| crystal | theory | result | lab value |
|---|---|---|---|
| TiSi2 on Ge(001) | r2SCAN with HSE06 band edges | barrier height Φ_Bn 0.39 eV; barrier height Φ_Bp 0.26 eV | - |
| γ-P₃N₅ | PET-OMat-S (machine-learned potential) | average volume per atom 10 Å³/atom | volume = 9.25 Å³/atom (diffraction) |